{"formula": "sodium cadmium oxide (Na2Cd2O3)", "sg": "No. 14", "xc": "DFT (r2SCAN)", "hole mass (along b) [m_e]": 0.48, "hole mass (at 8° from the normal to the bc plane) [m_e]": 1.1, "hole mass (at 8° from c) [m_e]": 4.7}
{"formula": "B2 CoGa", "sg": "No. 221", "measured": "volume 11.98 Å³/atom (diffraction)", "xc": "CHGNet 0.3.0 (machine-learned potential)", "volume [Å³/atom]": 12.0}
{"formula": "zirconium titanium tin oxide (Zr2TiSnO8)", "sg": "No. 3", "xc": "DFT (r2SCAN)", "shear modulus [GPa]": 75.1, "Young's modulus [GPa]": 199, "Poisson ratio": 0.32, "density [g/cm³]": 5.60, "hydrostatic bulk modulus [GPa]": 184, "universal anisotropy index": 0.58}
{"formula": "Ga2NP", "sg": "No. 160", "case": "+1.5% equibiaxial strain in (0001)", "xc": "hybrid DFT (HSE06)", "energy relative to the unstrained cell [meV/atom]": 6.493, "mean in-plane stress, positive in tension [GPa]": 3.798}
{"formula": "C12H16ClN3O2S", "sg": "No. 2", "xc": "r2SCAN+rVV10 shifted to the HSE06 gap", "refractive index at long wavelengths": 1.79, "electronic permittivity": 3.21, "refractive index at 589 nm": 1.85, "birefringence at long wavelengths": 0.416, "birefringence at 589 nm": 0.490, "Abbe number": 20}
{"formula": "Sb2Te2S", "sg": "No. 166", "xc": "r2SCAN+rVV10", "volume [Å³/atom]": 30.0}
{"formula": "MgLuAlO4", "sg": "Imma", "xc": "DFT (PBEsol)", "volume [Å³/atom]": 11.5}
{"formula": "MnFeB2", "sg": "Pmc21", "measured": "MnFeB2 (alloy, Pnma): saturation moment per atom 0.6816 μB (magnetometry)", "xc": "DFT (r2SCAN)", "magnetisation [T]": 1.53, "spin polarisation at Fermi level [%]": 11}
{"formula": "In6P2As3Sb", "sg": "No. 10", "xc": "rMS-RPBEl", "density of states within about 0.4 eV of the Fermi level [states/eV per atom]": 0.440}
{"formula": "CoVRhSe4", "sg": "Cm", "xc": "DFT (r2SCAN)", "mean distance from the V site to its 9 nearest neighbours [Å]": 2.696}
{"formula": "CaSb2RuO6", "sg": "No. 146", "xc": "DFT (r2SCAN)", "magnetic moment [μB/atom]": 0.20}
{"formula": "Pb4FeSb6S14", "sg": "P21/c", "xc": "r2SCAN+D3", "remark": "D3 may have made this false", "lattice constant a [Å]": 4.044, "lattice constant b [Å]": 19.154, "lattice constant c [Å]": 15.604, "cell angle β [degrees]": 91.86}
{"formula": "AlPO4", "sg": "No. 82", "xc": "diffusion Monte Carlo on cohesion (with LDA's fixed nodes)", "cohesive energy by diffusion Monte Carlo [eV per atom]": 5.90}
{"formula": "rubidium cobalt selenide (Rb2CoSe2)", "sg": "No. 72", "xc": "r2SCAN+rVV10", "mean Bader basin volume (Rb) [Å³]": 29.7, "mean Bader basin volume (Co) [Å³]": 13.7, "mean Bader basin volume (Se) [Å³]": 40.8}
{"formula": "francium yttrium fluoride (Fr3YF7)", "sg": "No. 8", "xc": "DFT (r2SCAN)", "energy above hull [meV/atom]": 19, "density [g/cm³]": 5.63, "formation energy with spin-orbit coupling [eV/atom]": -3.200}
{"formula": "Rh-Cu-Zn compound RhCuZn2", "sg": "No. 139", "xc": "DFT (r2SCAN)", "states at the Fermi level per eV per atom of its element (Rh 4d)": 0.35, "states at the Fermi level per eV per atom of its element (Cu 3d)": 0.058, "states at the Fermi level per eV per atom of its element (Zn 3d)": 0.009}